First-principles data

[PET-OMAD-S (machine-learned potential)] HfV2B6 [R-3m]: mean linear thermal expansion coefficient at 300 K = 6.334 10⁻⁶/K, mean Grüneisen parameter at 300 K = 1.510, heat capacity at constant pressure at 300 K = 140.94 J/(mol K), entropy at 298.15 K = 106.92 J/(mol K)
[PET-OMAD-S (machine-learned potential)] B2 ScRu [Pm-3m]: mean linear thermal expansion coefficient at 300 K = 8.994 10⁻⁶/K, mean Grüneisen parameter at 300 K = 1.555, heat capacity at constant pressure at 300 K = 47.28 J/(mol K), entropy at 298.15 K = 62.12 J/(mol K)
[DFT-PBEsol] Cd2SeS [P-4m2]: mean linear thermal expansion coefficient at 300 K = 4.022 10⁻⁶/K, mean Grüneisen parameter at 300 K = 0.463, heat capacity at constant pressure at 300 K = 94.64 J/(mol K), entropy at 298.15 K = 158.68 J/(mol K)
[PET-OMAD-S (machine-learned potential)] Ca3MgGe2 [Pn-3m]: mean linear thermal expansion coefficient at 300 K = 14.16 10⁻⁶/K, mean Grüneisen parameter at 300 K = 1.104, heat capacity at constant pressure at 300 K = 145.32 J/(mol K), entropy at 298.15 K = 219.24 J/(mol K)
[DFT-PBEsol] cubic ordered ScSb₀.₇₅P₀.₂₅ [Pm-3m]: mean linear thermal expansion coefficient at 300 K = 14.10 10⁻⁶/K, mean Grüneisen parameter at 300 K = 1.943, heat capacity at constant pressure at 300 K = 48.02 J/(mol K), entropy at 298.15 K = 67.06 J/(mol K)
[PET-OMAD-S (machine-learned potential)] alpha-strontium (Sr): mean linear thermal expansion coefficient at 300 K = 23.61 10⁻⁶/K, mean Grüneisen parameter at 300 K = 1.046, heat capacity at constant pressure at 300 K = 25.24 J/(mol K), entropy at 298.15 K = 53.66 J/(mol K) [lab value: linear thermal expansion coefficient 22.5 10⁻⁶/K (298 K, CRC Handbook value), Grüneisen parameter 1, heat capacity 26.4 J/(mol K) (fcc), standard entropy 54.4 J/(mol K) (298 K)]
[DFT-PBEsol] trigonal AuRh₂Sc₃ [P-3m1]: mean linear thermal expansion coefficient at 300 K = 11.05 10⁻⁶/K, mean Grüneisen parameter at 300 K = 1.960, heat capacity at constant pressure at 300 K = 147.72 J/(mol K), entropy at 298.15 K = 228.06 J/(mol K)
[DFT-PBEsol] cubic ordered Sr₀.₂₅Ca₀.₇₅ [Pm-3m]: mean linear thermal expansion coefficient at 300 K = 20.71 10⁻⁶/K, mean Grüneisen parameter at 300 K = 1.030, heat capacity at constant pressure at 300 K = 25.75 J/(mol K), entropy at 298.15 K = 45.33 J/(mol K)
[DFT-PBEsol] cubic Fe₄NbSb₄V₃ [P-43m]: mean linear thermal expansion coefficient at 300 K = 7.218 10⁻⁶/K, mean Grüneisen parameter at 300 K = 1.653, heat capacity at constant pressure at 300 K = 274.4 J/(mol K), entropy at 298.15 K = 326.5 J/(mol K)
[DFT-PBEsol] iridium (Ir): mean linear thermal expansion coefficient at 300 K = 6.080 10⁻⁶/K, mean Grüneisen parameter at 300 K = 2.466, heat capacity at constant pressure at 300 K = 24.88 J/(mol K), entropy at 298.15 K = 35.05 J/(mol K) [lab value: linear thermal expansion coefficient 6.5 10⁻⁶/K (273 to 373 K), Grüneisen parameter 1.97, heat capacity 25 J/(mol K) (fcc, 298 K), standard entropy 35.5 J/(mol K) (298.15 K, evaluated compilation)]
[PET-OMAD-S (machine-learned potential)] zinc-blende boron monophosphide (BP) [F-43m]: mean linear thermal expansion coefficient at 300 K = 2.808 10⁻⁶/K, mean Grüneisen parameter at 300 K = 0.619, heat capacity at constant pressure at 300 K = 30.26 J/(mol K), entropy at 298.15 K = 21.50 J/(mol K) [lab value: linear thermal expansion coefficient 3.65 10⁻⁶/K (zincblende), heat capacity 29.6 J/(mol K) (cubic), standard entropy 26.8 J/(mol K) (zincblende, 298.15 K)]
[PET-OMAD-S (machine-learned potential)] MgZnSe2 [Cm]: mean linear thermal expansion coefficient at 300 K = 4.913 10⁻⁶/K, mean Grüneisen parameter at 300 K = 0.490, heat capacity at constant pressure at 300 K = 93.64 J/(mol K), entropy at 298.15 K = 143.00 J/(mol K)
[PET-OMAD-S (machine-learned potential)] hexagonal close-packed elemental sodium (Na): mean linear thermal expansion coefficient at 300 K = 50.19 10⁻⁶/K, thermal expansion coefficient across the c axis at 300 K = 50.42 10⁻⁶/K, thermal expansion coefficient along the c axis at 300 K = 49.74 10⁻⁶/K, mean Grüneisen parameter at 300 K = 1.083, heat capacity at constant pressure at 300 K = 25.73 J/(mol K), entropy at 298.15 K = 47.47 J/(mol K) [lab value: Na (Im-3m): linear thermal expansion coefficient 72 10⁻⁶/K (295 K), linear thermal expansion coefficient 71 10⁻⁶/K (253 to 373 K), linear thermal expansion coefficient 70 10⁻⁶/K (at STP), Grüneisen parameter 1.25 (293 K, from expansion), heat capacity 28.3 J/(mol K) (298 K), standard entropy 51.21 J/(mol K) (298 K)]
[DFT-PBEsol] zinc-blende InAs [F-43m], at 3 GPa: mean linear thermal expansion coefficient at 300 K = 2.295 10⁻⁶/K, mean Grüneisen parameter at 300 K = 0.331, heat capacity at constant pressure at 300 K = 47.28 J/(mol K), entropy at 298.15 K = 77.38 J/(mol K) [lab value: InAs (F-43m) at ambient pressure: Grüneisen parameter 0.54 (298 K), heat capacity 47.8 J/(mol K) (300 K), standard entropy 75.7 J/(mol K) (single crystal, 298 K); InAs (zincblende, F-43m) at ambient pressure: linear thermal expansion coefficient 5.3 10⁻⁶/K]
[DFT-PBE] NaCl-type sodium bromide (NaBr): mean linear thermal expansion coefficient at 300 K = 44.41 10⁻⁶/K, mean Grüneisen parameter at 300 K = 1.761, heat capacity at constant pressure at 300 K = 52.18 J/(mol K), entropy at 298.15 K = 89.22 J/(mol K) [lab value: linear thermal expansion coefficient 43 10⁻⁶/K (NaCl type), Grüneisen parameter 1.72, heat capacity 52.3 J/(mol K) (B1, 298 K), standard entropy 86.8 J/(mol K) (298 K)]
[PET-OMAD-S (machine-learned potential)] B2 MgAg [Pm-3m]: mean linear thermal expansion coefficient at 300 K = 23.10 10⁻⁶/K, mean Grüneisen parameter at 300 K = 2.090, heat capacity at constant pressure at 300 K = 49.32 J/(mol K), entropy at 298.15 K = 74.60 J/(mol K) [lab value: linear thermal expansion coefficient 21 10⁻⁶/K (293 K), heat capacity 50.2 J/(mol K) (298 K)]
[PET-OMAD-S (machine-learned potential)] ZnO [F-43m]: mean linear thermal expansion coefficient at 300 K = 3.515 10⁻⁶/K, mean Grüneisen parameter at 300 K = 0.531, heat capacity at constant pressure at 300 K = 40.44 J/(mol K), entropy at 298.15 K = 45.60 J/(mol K) [lab value: ZnO (P63mc): linear thermal expansion coefficient 3 10⁻⁶/K (ceramic, 298 K, 0.5% porosity), Grüneisen parameter 0.81, heat capacity 40.38 J/(mol K) (300 K), standard entropy 43.64 J/(mol K) (single crystal, 298.15 K, calorimetry)]
[DFT-PBEsol] fcc elemental lead (Pb), at 2 gigapascals: mean linear thermal expansion coefficient at 300 K = 18.73 10⁻⁶/K, mean Grüneisen parameter at 300 K = 2.204, heat capacity at constant pressure at 300 K = 26.07 J/(mol K), entropy at 298.15 K = 60.32 J/(mol K) [lab value: Pb (Fm-3m) at ambient pressure: linear thermal expansion coefficient 29.3 10⁻⁶/K (sheet and pipe), heat capacity 26.5 J/(mol K) (293 K, approximate); Pb (fcc, Fm-3m) at ambient pressure: Grüneisen parameter 2.73, standard entropy 64.8 J/(mol K) (298 K)]
[DFT-PBEsol] AlB2-type hafnium diboride (HfB2): mean linear thermal expansion coefficient at 300 K = 4.685 10⁻⁶/K, mean Grüneisen parameter at 300 K = 1.365, heat capacity at constant pressure at 300 K = 48.30 J/(mol K), entropy at 298.15 K = 41.34 J/(mol K) [lab value: linear thermal expansion coefficient 6.3 10⁻⁶/K (300 to 1300 K), heat capacity 11.89 cal/(mol K) (293 K), standard entropy 10.2 cal/(mol K) (298 K)]
[PET-OMAD-S (machine-learned potential)] cubic NiSbY [F-43m]: mean linear thermal expansion coefficient at 300 K = 10.68 10⁻⁶/K, mean Grüneisen parameter at 300 K = 1.606, heat capacity at constant pressure at 300 K = 72.48 J/(mol K), entropy at 298.15 K = 103.11 J/(mol K)
[PET-OMAD-S (machine-learned potential)] HfTiH4 [P4/mmm] (remark: doubtful: it relaxed to a cell whose proportions differ from the given one's by over 8%): mean linear thermal expansion coefficient at 300 K = 4.739 10⁻⁶/K, mean Grüneisen parameter at 300 K = 1.013, heat capacity at constant pressure at 300 K = 56.538 J/(mol K), entropy at 298.15 K = 71.10 J/(mol K)
[DFT-PBEsol] cubic ordered ZnSe₀.₂₅S₀.₇₅ [P-43m]: mean linear thermal expansion coefficient at 300 K = 6.825 10⁻⁶/K, mean Grüneisen parameter at 300 K = 0.814, heat capacity at constant pressure at 300 K = 45.84 J/(mol K), entropy at 298.15 K = 62.12 J/(mol K)
[DFT-PBEsol] monoclinic ordered TaAs₀.₇₅P₀.₂₅ [C2]: mean linear thermal expansion coefficient at 300 K = 5.741 10⁻⁶/K, mean Grüneisen parameter at 300 K = 1.488, heat capacity at constant pressure at 300 K = 45.94 J/(mol K), entropy at 298.15 K = 57.66 J/(mol K)
[DFT-PBEsol] AlB2-type zirconium boride (ZrB2): mean linear thermal expansion coefficient at 300 K = 4.653 10⁻⁶/K, mean Grüneisen parameter at 300 K = 1.330, heat capacity at constant pressure at 300 K = 48.18 J/(mol K), entropy at 298.15 K = 34.89 J/(mol K) [lab value: linear thermal expansion coefficient 6.8 10⁻⁶/K (AlB2 type), heat capacity 11.53 cal/(mol K) (single crystal, 298.15 K), standard entropy 35.9 J/(mol K) (298 K)]
[DFT-PBE] Sr2SeS [P4/mmm]: mean linear thermal expansion coefficient at 300 K = 15.62 10⁻⁶/K, mean Grüneisen parameter at 300 K = 1.542, heat capacity at constant pressure at 300 K = 98.36 J/(mol K), entropy at 298.15 K = 154.28 J/(mol K)
[DFT-PBEsol] rock-salt scandium monosulphide (ScS) [Fm-3m], at 5 gigapascals: mean linear thermal expansion coefficient at 300 K = 9.826 10⁻⁶/K, mean Grüneisen parameter at 300 K = 1.714, heat capacity at constant pressure at 300 K = 45.26 J/(mol K), entropy at 298.15 K = 49.62 J/(mol K)
[DFT-PBE] rock-salt KBr [Fm-3m]: mean linear thermal expansion coefficient at 300 K = 43.51 10⁻⁶/K, mean Grüneisen parameter at 300 K = 1.637, heat capacity at constant pressure at 300 K = 52.32 J/(mol K), entropy at 298.15 K = 99.36 J/(mol K) [lab value: linear thermal expansion coefficient 43 10⁻⁶/K (cubic, single crystal), Grüneisen parameter 1.49 (high-temperature limit, thermal expansion data), heat capacity 12.488 cal/(mol K) (300 K), standard entropy 95.9 J/(mol K) (cubic, 298 K)]
[PET-OMAD-S (machine-learned potential)] trigonal GaGeHSr [P3m1]: mean linear thermal expansion coefficient at 300 K = 19.20 10⁻⁶/K, mean Grüneisen parameter at 300 K = 1.505, heat capacity at constant pressure at 300 K = 79.88 J/(mol K), entropy at 298.15 K = 118.96 J/(mol K)
[PET-OMAD-S (machine-learned potential)] rhombohedral B₆NbTi₂ [R-3m]: mean linear thermal expansion coefficient at 300 K = 6.598 10⁻⁶/K, mean Grüneisen parameter at 300 K = 1.535, heat capacity at constant pressure at 300 K = 139.14 J/(mol K), entropy at 298.15 K = 94.14 J/(mol K)
[PET-OMAD-S (machine-learned potential)] zinc-blende indium mononitride (InN): mean linear thermal expansion coefficient at 300 K = 4.025 10⁻⁶/K, mean Grüneisen parameter at 300 K = 0.753, heat capacity at constant pressure at 300 K = 39.36 J/(mol K), entropy at 298.15 K = 46.16 J/(mol K) [lab value: InN (P63mc): linear thermal expansion coefficient 3.83 10⁻⁶/K; InN (hexagonal, P63mc): standard entropy 43.5 J/(mol K) (298 K); InN (wurtzite, P63mc): heat capacity 41.22 J/(mol K)]
[DFT-PBE] zinc-blende beryllium monosulfide (BeS): mean linear thermal expansion coefficient at 300 K = 6.438 10⁻⁶/K, mean Grüneisen parameter at 300 K = 0.865, heat capacity at constant pressure at 300 K = 36.58 J/(mol K), entropy at 298.15 K = 30.36 J/(mol K) [lab value: heat capacity 7.961 cal/(mol K) (298 K), standard entropy 34 J/(mol K) (298 K)]
[DFT-PBEsol] tetragonal GeHf₂Ni₂Sn [P-4m2]: mean linear thermal expansion coefficient at 300 K = 7.874 10⁻⁶/K, mean Grüneisen parameter at 300 K = 1.555, heat capacity at constant pressure at 300 K = 142.14 J/(mol K), entropy at 298.15 K = 191.16 J/(mol K)